DFT results

- VTe₂ in C2/m: r2SCAN+rVV10 rms displacement along one axis at 0 K (V) 0.050 Å, rms displacement along one axis at 0 K (Te) 0.039 Å
- La₂PdPt in Amm2: DFT-r2SCAN interband ε2 (0.5 eV) 34, interband ε2 (0.75 eV) 23, interband ε2 (1 eV) 13, interband ε2 (1.25 eV) 11, interband ε2 (1.5 eV) 12, interband ε2 (2 eV) 16
- Y₂SbO₂ in I4/mmm: MACE-MPA-0 (machine-learned potential) lowest optical phonon at the zone centre (negative if imaginary) 58.39 cm⁻¹
- Cs₃Sb₂Br₉ in P-3m1, cell and ions relaxed in r2SCAN+rVV10: PBEsol-1/2 theoretical least direct gap 2.88 eV [measured: optical gap 2.66 eV (powder, exciton absorption peak)]
- Fr₂NpO₄ in I4/mmm: r2SCAN+U formation energy -2.59 eV per atom
- BaAg₂In₆ in P4/mmm: DFT-r2SCAN bulk modulus 47 GPa
- CaCrAs₂O₇ in P2₁/c: r2SCAN+U nearest neighbours (As–O) 1.66 Å, nearest neighbours (Cr–O) 2.02 Å, nearest neighbours (Ca–O) 2.31 Å
- YPdTl in P-62m: DFT-r2SCAN (remark: metallic, and in good metals electrons carry most of the heat) bulk over shear modulus 3.18, longitudinal sound speed 3.62 km/s, transverse sound speed 1.70 km/s, mean sound speed 1.92 km/s, Debye temperature 203 K, minimum lattice thermal conductivity 0.50 W/(m K)
- SrMn(CO₃)₂ in P2₁: r2SCAN+U energy above competing phases 17 meV/atom
- Ta₂NiH₃ in Cc, compare: mixture: DFT (LDA) theoretical band gap in LDA 0.00 eV
- SrCoO₃ in C2/c: r2SCAN+U mean spins with what they induce (Co) 1 μB
- chalcopyrite LiInSe₂: DFT-r2SCAN powder d 16.8 pm/V, largest d with pump and harmonic polarised alike 23.0 pm/V, Miller ratio 0.202 pm/V
- ZnBe₃Te₄ in P-43m, Al_Zn, optimal growth conditions for forming the defect: r2SCAN with HSE06 band edges formation energy with Fermi level in mid gap 0.51 eV
- LaPdPO in P4/nmm: DFT-r2SCAN states at the Fermi level per eV per atom of its element (La 5d) 0.15, states at the Fermi level per eV per atom of its element (La 4f) 0.053, states at the Fermi level per eV per atom of its element (Pd 4d) 0.40, states at the Fermi level per eV per atom of its element (P 3p) 0.63, states at the Fermi level per eV per atom of its element (O 2p) 0.037
- Mg₂CdZn₃Te₆ in P3m1, under biaxial strain of +1.6% in the (0001) plane: DFT-r2SCAN lattice constant a 4.516 Å, lattice constant c 21.74 Å, density 4.855 g/cm³, mean distance to the nearest neighbour 2.716 Å, shortest distance from Mg to its first shell of neighbours 2.779 Å, longest distance from Mg to its first shell of neighbours 2.794 Å
- Zr₂RuCu in P4/mmm: DFT-r2SCAN plasma frequency 5.04 eV, rms Fermi velocity 4.80 ×10⁵ m/s, resistivity times mean free path 9.91 ×10⁻¹⁶ Ω m², lowest plasma frequency 4.82 eV, highest plasma frequency 5.45 eV, resistivity times mean free path along best axis 8.72 ×10⁻¹⁶ Ω m²
- LiSrCuO₂ in P-1: DFT-r2SCAN volume 13.6 Å³ per atom
- C₁₆H₂₁AlClN in P-1: r2SCAN+rVV10 shifted to the HSE06 gap onset of direct absorption at 1 per μm 5.25 eV, theoretical onset above band gap 0.13 eV, onset of direct absorption at 10 per μm 5.30 eV, direct absorption at 589 nm 0.00 per μm, efficiency of an ideal solar cell 0.5 μm thick by direct absorption 0.0 %
- SbN₂Se₂ in C2/m: r2SCAN+rVV10 volume 25.1 Å³ per atom
- rhombohedral Sb₂Te₃(0001) deposited on cubic CdF₂(111): r2SCAN+rVV10 work of separation 0.31 J/m², shortest distance across 3.04 Å, interface dipole -0.51 eV
- SrTi(PO₄)₂ in C2/c, conduction-band electrons: r2SCAN + SOC highest power factor over relaxation time (300 K) 15 ×10¹⁰ W/(m K² s), highest power factor over relaxation time (600 K) 17 ×10¹⁰ W/(m K² s), highest power factor over relaxation time (900 K) 16 ×10¹⁰ W/(m K² s)
- C₂H₈Br₃CuNO in P-1: r2SCAN+rVV10 largest spin moment within a sphere 0.50 μB
- Ag₂HgSiSe₂S₂ in Fmm2, holes: r2SCAN + SOC (remark: The undoped crystal's own electrons and holes change the coefficient by 10 μV/K or more up to 10¹⁸ per cm³ at 600 K and up to 10¹⁹ at 900 K, and the second set's often at heavier doping and lower temperature too. Those values, of which some even have their sign reversed, hang on the gap, and on giving electrons and holes the same relaxation time. r2SCAN usually makes a gap too narrow. HSE06 gives these bands a gap of 1.08 eV) Seebeck coefficient at 900 K (doping 1e+18 per cm³) -158 μV/K, Seebeck coefficient at 900 K (doping 1e+19 per cm³) 221 μV/K, Seebeck coefficient at 900 K (doping 1e+20 per cm³) 300 μV/K, Seebeck coefficient at 900 K (doping 1e+21 per cm³) 136 μV/K
- Ba₂Y₂O₅ in P4/mmm, conduction-band electrons: r2SCAN + SOC Seebeck coefficient at 300 K (doping 1e+18 per cm³) -453 μV/K, Seebeck coefficient at 300 K (doping 1e+19 per cm³) -259 μV/K, Seebeck coefficient at 300 K (doping 1e+20 per cm³) -96 μV/K, Seebeck coefficient at 300 K (doping 1e+21 per cm³) -22 μV/K
- BeZnGe₂As₄ in I-42m, Be_Ge, optimal growth conditions for forming the defect: r2SCAN with HSE06 band edges (remark: further charges may be stable) formation energy with Fermi level in mid gap 0.96 eV
- LiMnVO₄ in Cmcm: r2SCAN+U energy above hull 0.0 meV/atom, density 3.71 g/cm³
- GeAs4S8 in F-43m: r2SCAN+rVV10 formation energy -0.15 eV per atom
- C₁₃H₆Se₁₂ in P-1: PBEsol+D3(BJ) (remark: doubtful: the gap is so narrow that the bands may be inverted) mean electron effective mass 1.84 electron masses
- hcp Lu(10-10) deposited on cubic RbAu(110): r2SCAN+rVV10 (remark: this method failed a lab check: work of separation) work of separation 1.63 J/m²
- PuOF in P4/nmm: DFT-r2SCAN largest spin moment on one atom 4.986 μB
- Ba₃AlAs₃ in Cmce, 600 K: r2SCAN+rVV10 median free path (heat carriers) 15 nm, median speed (heat carriers) 1.8 km/s, median lifetime (heat carriers) 7.0 ps
- Ba₈RhPt₂In in P2/m: DFT-r2SCAN interband ε2 (0.5 eV) 24, interband ε2 (0.75 eV) 25, interband ε2 (1 eV) 20, interband ε2 (1.25 eV) 18, interband ε2 (1.5 eV) 18, interband ε2 (2 eV) 11